DFT results

Q: What does GGA-PBEsol give for Ba2CuZn (R3m)?
A: The cell volume per atom is 35.4 Å3/atom.

Q: What does r²SCAN give for pyrite-type MnSe2 (Pa-3)?
A: The cell volume per atom is 21.9 Å3/atom.
Experimentally, it has a volume of 22.02 Å³/atom (diffraction).

Task: estimate the r²SCAN result for La6AgAl5 (Cmmm).
Answer: cell volume per atom 28.0 Å3/atom

Task: estimate the r²SCAN result for Li2ThGe2 (I4/mmm).
Answer: cell volume per atom 19.4 Å3/atom